[r²SCAN] BaHf3N4 in P6_3/mmc, no. 194, substitutional P impurity at the N site (PN) (3-fold site), substitution level 1/24: unit cell dimension a = 3.293 Å, unit-cell edge length c = 23.48 Å, average distance from the dopant site to its 3 nearest neighbors = 2.504 Å, volumetric strain based on volume per atom = 2.389 %
[RPBE] AlB2-type HoB2: formation energy from the elements = -0.57 eV per atom
[r2SCAN+rVV10 and r2SCAN] TlHoSe2 in R-3m, no. 166: electron–LO-phonon coupling constant αe = 1.85, polaron binding energy E_pol (electron) = 37 meV, e⁻ polaron eff. mass = 0.87 m_0, hole Fröhlich coupling constant = 1.22, hole-polaron binding energy Eb = 25 meV, h⁺ polaron eff. mass = 0.33 m_0
[r2SCAN shifted to the HSE06 gap + spin-orbit coupling] CsRb2KI4 in P2/m: direct-transition absorption onset at α = 1 × 10⁴ cm⁻¹ = 4.62 eV, calculated offset of the absorption onset above the band gap = 0.04 eV, direct-transition absorption onset at α = 10 × 10⁴ cm⁻¹ = 5.43 eV, direct-transition absorption coefficient α(589 nm) = 0.00 per μm, maximum theoretical PV efficiency for a 0.5-micrometer-thick absorber (direct absorption only) = 0.0 %
[PET-OMat-S (machine-learned potential)] RhCu7 in Fm-3m, no. 225: vL (polycrystal) = 4.919 km s⁻¹, aggregate shear-wave velocity VS = 2.384 km s⁻¹, Debye temperature from elastic constants = 346.4 K
[CHGNet 0.3.0 (machine-learned potential)] wurtzite BeO in P63mc, -1% uniaxial strain along [1-100]: total energy per atom referenced to zero strain = 0.477 meV atom⁻¹, stress along the uniaxial loading direction (positive for tension) = -2.175 GPa
[r2SCAN+U] Sr2CoO4 in Cmce, no. 64: formation energy from the elements = -2.28 eV per atom
[rev-vdW-DF2] powellite (CaMoO4): volume = 13.0 Å3/atom [expt.: volume = 12.99 Å³/atom (298 K, diffraction)]